DFT results

[DFT (r2SCAN)] CaLaIrZn (Amm2, No. 38): Fermi-level DOS including spin-orbit effects = 0.64 per eV per atom, spin-orbit-corrected cohesive energy E_coh = 3.97 eV per atom
[HSE06+BSE] LiNbO3-type ZnTiO3, [0001]–[1-100] shear strain: +0.75%: EB of the lowest-lying direct exciton = 0.458 eV, 589 nm refractive index with excitonic contributions included = 2.440
[r²SCAN+U+rVV10] Rb2VI4Cl2 (C2/m): ΘCW = -2.4 K
[r²SCAN+U] Ni3(PO4)2 (P21/c): electron DOS mass mde = 22 m0, conduction band effective density of states Nc at 300 K = 2.6e+21 cm⁻³, energy offset of the next same-spin conduction band = 0.02 eV, effective mass of holes = 11 m0, density of states effective mass of holes = 9.3 m0, valence-band effective DOS at 300 K = 7.2e+20 cm⁻³
[hybrid DFT (HSE06)] W2Ge3 (I4/mmm, No. 139) (remark: without LO-TO splitting): highest-frequency Γ mode without LO–TO splitting = 231 1/cm
[DFT (r2SCAN)] Rh2O3(II)-type Ga2O3, +1% isotropic strain within the (100) plane (remark: without LO-TO splitting): highest-frequency Γ mode without LO–TO splitting = 721 1/cm [experiment: unstrained Ga2O3 (monoclinic beta, C2/m): highest zone-centre phonon = 766.7 cm⁻¹ (single crystal, 300 K, Raman scattering)]
[DFT (r2SCAN)] YMoN3 (C2/c, No. 15): Fröhlich coupling constant α for holes = 1.40, hole polaron stabilization energy = 93 meV, hole effective mass including the polaron correction = 1.4 m0, effective longitudinal optical phonon frequency = 66 meV
[r²SCAN+rVV10] Ca2MgSn3Te6 (C2/m): one-dimensional rms displacement of Ca atoms at 0 K = 0.055 Å, one-dimensional rms displacement of Mg atoms at 0 K = 0.074 Å, one-dimensional rms displacement of Sn atoms at 0 K = 0.047 Å, one-dimensional rms displacement of Te atoms at 0 K = 0.042 Å
[DFT (r2SCAN)] Mn5Ga3 (Cmmm, No. 65): d ln M/d ln V = 0.97, bulk modulus (K) = 78.4 GPa
[r²SCAN with hybrid band edges] a-Be0.9Ca0.1O/4H-SiC (remark: a learned potential made the glass; this method failed a lab check: barrier for electrons): conduction band offset (CBO, the insulator minus the semiconductor) = 1.652 eV
[r²SCAN+rVV10 with HSE06 band edges] monoclinic HfS3(001) on top of tetragonal InGaSb2(112) [zincblende (110)]: valence band offset Ev(film) − Ev(substrate) = -2.00 eV, conduction band offset Ec(film) − Ec(substrate) = -0.18 eV
[DFT (r2SCAN)] Y3Si6N11 (P4bm) (remark: signs depend on the cell's orientation): r13 = -1.92 pm/V, r33 = -1.48 pm/V, r51 = -0.70 pm/V
[a dielectric-dependent hybrid + SOC] β-Al0.75Ga1.25O3/β-Al1.25In0.25Ga0.5O3 on β-Ga2O3(−201): conduction band offset Ec(second layer) − Ec(first layer) = 0.205 eV, computed band gap Eg of the first layer = 5.731 eV, computed band gap Eg of the second layer = 5.958 eV
[DFT (r2SCAN)] PdPtZn2 (P4/mmm): average volume per atom = 14.0 Å³ per atom
[r²SCAN+rVV10] MnPtS4 (C2/m), at 300 K: median vg of heat-carrying phonons along the κ_max direction = 2.5 km s⁻¹, median heat-carrier lifetime in the most thermally conductive direction = 36 ps
[r²SCAN+rVV10] Zr2Re2STe7 (P3m1): ρ = 7.476 g/cm3, mean NN distance = 2.745 Å, cell parameter a = 3.739 Å, unit-cell edge length c = 27.15 Å, Zr-site bond distance averaged over the first neighbor shell = 2.778 Å